DFT results

ZnAl (P4/mmm) was studied in r²SCAN, where its calculated E$_{gap}$ equals 0.00 eV. Within r2SCAN+U, SrMg$_{2}$VF$_{8}$ (Cmmm) is found to have an EFG tensor eigenvalue V$_{zz}$ for Sr of 4.21 ×10²¹ V/m², a Sr quadrupolar asymmetry parameter η$_{Q}$ of 0.20, a Sr quadrupolar coupling constant C$_{Q}$ (absolute value) of 31.1 MHz, a highest pure quadrupole resonance frequency of strontium of 5.16 MHz, an EFG tensor eigenvalue V$_{zz}$ for Mg of 1.48 ×10²¹ V/m² and a Mg quadrupolar asymmetry parameter η$_{Q}$ of 0.81. Rb$_{2}$Li$_{2}$GeS$_{4}$ (C2/c) was studied in r2SCAN+rVV10, where its electron effective mass equals 0.68 m₀. Ni3In (P63/mmc) (at 4 GPa) was studied in HSE12s, where its calculated E$_{gap}$ equals 0.00 eV. In the lab, Ni3In (P63/mmc) at ambient pressure shows a band gap of 0 eV (a metal, no gap). Y4C2BiS (P-6m2) was studied in r²SCAN, where its bulk modulus K equals 95 GPa. LuAP (LuAlO$_{3}$) (at 300 K) was studied in r²SCAN, where its heat-carrier mean free path (median) equals 90 nm, its median group velocity v$_{g}$ of the heat carriers equals 3.2 km/s and its median τ of heat-carrying phonons equals 25 ps. antifluorite Li$_{2}$S (Fm$\bar{3}$m) was studied in r²SCAN, where its bulk modulus K equals 42 GPa. As measured, it has a bulk modulus of 52 GPa. Nd$_{2}$Nb$_{3}$Si$_{4}$(101) (Pnma) was studied in r²SCAN, where its surface energy per unit area equals 1.66 J/m^2.